First-principles data

Formula; Symmetry; System; Functional; Remark; Result; observed
zinc gallium sulfide; P4̄2m; free holes; r2SCAN + SOC; -; "maximum PF/τ at 300 K 29 ×10¹⁰ W/(m K² s); maximum PF/τ at 600 K 74 ×10¹⁰ W/(m K² s); maximum PF/τ at 900 K 100 ×10¹⁰ W/(m K² s)"; -
a-Ti₁₁.₇Zr₂Te₁₉.₇O₆₆.₇; -; -; r2SCAN+rVV10; a learned potential made the glass; "vibrational specific heat (harmonic, T = 500 K) 0.516 J/(g K); vibrational specific heat (harmonic, T = 600 K) 0.533 J/(g K)"; -
copper(II) uranate; P2₁/c; -; r2SCAN+U; -; "EFG Vzz (Cu) -13.0 ×10²¹ V/m²; EFG asymmetry (Cu) 0.25; Cu quadrupolar coupling magnitude 69.4 MHz; highest NQR transition frequency for Cu 35.1 MHz"; -
potassium trihydrogen selenite; Pbcn; lattice parameters and atomic positions from r2SCAN+rVV10; G0W0 from r2SCAN, plus r2SCAN's shift by spin-orbit coupling; -; calculated electronic band gap 7.6 eV; optical gap 4.9 eV (single crystal, 298 K, approximate value, optical absorption edge)
Ba1 Ga1 Sr2; P4/mmm; -; HSE06; -; min. optical phonon freq. at Γ (imag. as negative) 37.72 1/cm; -
Nb1 V4 W1; F4̄3m; -; r²SCAN; -; enthalpy of formation -0.1 eV/atom; -
Cu1 Sc1 Te2; P2/m; -; r2SCAN+rVV10; -; "avg. Bader charge (Cu) 0.23 e; avg. Bader charge (Sc) 1.66 e; avg. Bader charge (Te) -0.95 e"; -
I4/mcm Zr₂Ni (101) on top of 4H SiC (112̄0); -; -; r2SCAN+rVV10; this method failed a lab check: work of separation; work of separation (WoS) 3.63 J/m2; -
Be1 Cd1 Se2; Pna2₁; -; PBEsol; -; "mean high-frequency relative permittivity 6.899; directionally averaged long-wavelength refractive index 2.627"; -
Ge3 Pt2; P6₃/mmc; -; r²SCAN; -; DOS near EF (about ±0.2 eV) 0.344 states/eV per atom; -
gold(II) sulfate; Pbca; -; r2SCAN+rVV10; -; "bandgap pressure coefficient αP 29.1 meV/GPa; calculated slope of Eg versus the natural logarithm of volume -0.71 eV; calculated hydrostatic deformation potential of the lowest direct gap (dE/d ln V) -0.21 eV; hydrostatic bulk modulus 24.3 GPa"; -
Ca1 Co4 Si6; I4̄2m; -; r²SCAN; -; "reflectivity (450 nm) 49 %; reflectivity (550 nm) 47 %; reflectivity (633 nm) 46 %; reflectivity (650 nm) 46 %"; -
filled skutterudite LaFe₄Sb₁₂; -; -; r²SCAN; -; "La 5d contribution to N(EF) in states per eV per La atom 0.25; La 4f contribution to N(EF) in states per eV per La atom 0.082; Fe 3d contribution to N(EF) in states per eV per Fe atom 0.56; Sb 5s contribution to N(EF) in states per eV per Sb atom 0.010; Sb 5p contribution to N(EF) in states per eV per Sb atom 0.091"; -
La2 Pd1 Sn2; C2/m; -; r²SCAN; -; "ωp 1.95 eV; rms electron group velocity at EF 2.62 ×10⁵ m/s; resistivity–mean free path product (ρλ) 37.5 ×10⁻¹⁶ Ω m²; ωp,min 1.68 eV; ħω_p (max) 2.31 eV; ρλ product along the best axis 27.5 ×10⁻¹⁶ Ω m²"; -
fluorite-type PtSn2; Fm-3m; -; PBEsol + SOC; -; bulk resistivity at room temperature 15 μΩ·cm; -
Nb1 Ni3 Zn2; P4/mmm; -; r²SCAN; -; "⟨V_Bader⟩(Nb) 13.9 Å3; ⟨V_Bader⟩(Ni) 12.7 Å3; ⟨V_Bader⟩(Zn) 11.2 Å3"; -
Ag1 Rh1 S2; R3̄m; -; r²SCAN; -; "⟨V_Bader⟩(Ag) 24.7 Å3; ⟨V_Bader⟩(Rh) 13.8 Å3; ⟨V_Bader⟩(S) 19.4 Å3"; -
Cu2 Li1 P2 Yb1; P3̄m1; (101̄0) facet, 3.4 Å thick film; PBEsol; -; specific surface energy 1.7 J/m2; -
tetragonal TlInTe2; I4/mcm; -; TASK; -; calculated electronic band gap 1.5 eV; band gap 0.86 eV (indirect)
Ag3 F3 O3 W1; R3; -; r²SCAN; -; energy separation ΔE to the next valence band 0.20 eV; -
BaTi2O5; Pnma; -; r²SCAN; -; average volume per atom 14 A^3/atom; BaTi2O5 (C2): volume 12.70 Å³/atom (293 K, diffraction)
Ir2 Mn1 Pt1; P4/mmm; -; r²SCAN; -; "EFG asymmetry (Mn) 0.99; Mn quadrupolar coupling magnitude 9.93 MHz; highest NQR transition frequency for Mn 2.63 MHz"; -
dysprosium monosulfide; Fm3̄m; -; r²SCAN; -; average volume per atom 21 A^3/atom; -
Br1 I11 Pb4 Zn2; Pm; -; LDA; -; electron effective mass 0.32 m_e; -
Be1 Mg1 P4 Sn2; I4̄; -; r²SCAN; -; "electronic part of the relative permittivity (εel) 9.18; lowest optical phonon frequency ω_opt(Γ) 96 1/cm; highest Γ-point phonon frequency including LO–TO splitting 532 1/cm; highest principal value of the static permittivity tensor ε(0) 11.72"; -
Ir1 Ru1 W2; Cmmm; -; PBEsol; -; "min. optical phonon freq. at Γ (imag. as negative) 81.28 1/cm; total EPC strength λ 0.573; electron mean free path at 300 K 6.357 nm"; -
Cr1 Fr2 H6 K1; Fm3̄m; -; r2SCAN shifted to the HSE06 gap; -; "direct absorption onset at α = 10 μm⁻¹ 5.38 eV; direct optical absorption coefficient α at λ = 589 nm 0.00 per μm; limiting efficiency of a 0.5-micrometre-thick solar cell based on the direct absorption spectrum 0.0 %"; -
Br1 I1 Ni1; P6₃mc; -; HSE06; -; "max abs(m) in Ni atomic spheres 1.59 μ_B; max abs(m) in I atomic spheres 0.17 μ_B; max abs(m) in Br atomic spheres 0.13 μ_B"; -
Ba2Zn4Al2SiGe; Amm2; -1.5% uniaxial strain along [001]; r²SCAN; -; min. optical phonon freq. at Γ (imag. as negative) 54.08 1/cm; -
hafnium zirconate; Pc; silicon dopant on a hafnium site neighboring an aluminum dopant on a hafnium site, ordered alloy; HSE06; -; "pairing energy (Fermi level in the middle of the gap, > 0 is attractive) 0.81 eV; pairing energy (neutral pair from neutral constituents, > 0 is attractive) 0.75 eV"; -
zinc monoarsenide; Pbca; -; AMSET without the carriers' screening of phonons (r2SCAN's bands fitted to HSE06's, with spin-orbit coupling); -; "μn at 600 K from AMSET 180 cm²/(V s); AMSET power factor at 600 K and optimal electron doping 51.4 μW/(cm K²); S (AMSET, ne = 10¹⁹ cm⁻³, T = 600 K) -343 μV/K; maximum figure of merit zT under electron doping at 600 K using an assumed lattice thermal conductivity 1.53; second-best-axis μn at 600 K computed with AMSET 180 cm²/(V s); electron POP scattering rate at 600 K (undoped crystal) 39.2 per ps"; -
YF3; P-3c1; Hf on Y's site, in the growth that favours it most; r2SCAN with HSE06 band edges; further charges may be stable; "E_form at the VBM (q = +1) -6.16 eV; E_form at the VBM (q = 0) 1.97 eV; E_form at the VBM (q = -1) 10.59 eV; E_form at the VBM (q = -2) 19.13 eV; E_form at the VBM (q = -3) 28.03 eV"; -